compound, space group, case, method, remark, result, observed
CoAl2O4 spinel, -, -, PBE0, -, bandgap calculated with the PBE0 hybrid functional 5.90 eV, "CoAl2O4 (Fd-3m): band gap = 3.9 eV (powder, nanostructure, diffuse reflectance)"
NbAlB4, P6/mmm, -, r2SCAN meta-GGA, -, density 5.10 g/cm^3; cohesive energy Ec 6.21 eV per atom; total density of states (TDOS) at EF 0.12 per eV per atom, -
PdAuAl4, I4_1/amd, -, r2SCAN meta-GGA, -, lowest principal plasma energy 7.80 eV; solar absorptance of a flat surface 22 %; negative of the ratio of the real to the imaginary part of the permittivity at 633 nm 4.77; R at 633 nm 90 %; luminous transmittance in daylight (10 nm film) 70 %, -
AlBN2, P-4m2, +1.5% biaxial strain in the (001) plane, HSE06@PBE, -, calculated energy band gap 4.32 eV, -
RaBaPt, R3m, -, r2SCAN meta-GGA, -, formation enthalpy -0.68 eV per atom, -
RuOsO2Br4, C2/m, -, "r2SCAN, from the optical spectrum", -, "ωp,intra 4.11 eV", -
rhombohedral BaTiO3, R3m, "+3% uniaxial strain along [0001], other dimensions held", GW (G0W0@PBE), -, calculated energy band gap 4.15 eV, BaTiO3 (P4mm): band gap = 3.3 eV (n-type)
SrPb2(PF6)F5, P1, -, r2SCAN meta-GGA, -, formation enthalpy -2.99 eV per atom, -
NaVO2, P63/mmc, -, r2SCAN meta-GGA, -, cell volume per atom 10.3 Å^3/atom, -
Y2Si2O7, P2_1/m, -, r2SCAN meta-GGA, -, calculated energy band gap 5.89 eV, -
Y2Mn3Ru, R-3m, -, r2SCAN meta-GGA, the magnetic order is undecided, net magnetization 0.00 Bohr magnetons per atom, -
Sr2CrRuO6, P4/mmm, -, r2SCAN meta-GGA, -, largest local moment 1.89 Bohr magnetons; saturation magnetisation μ_0M_s 0.00 T; absolute value of the spin polarization at EF 0.0 %; min(E_non-FM) − EFM -51.3 meV per magnetic atom, -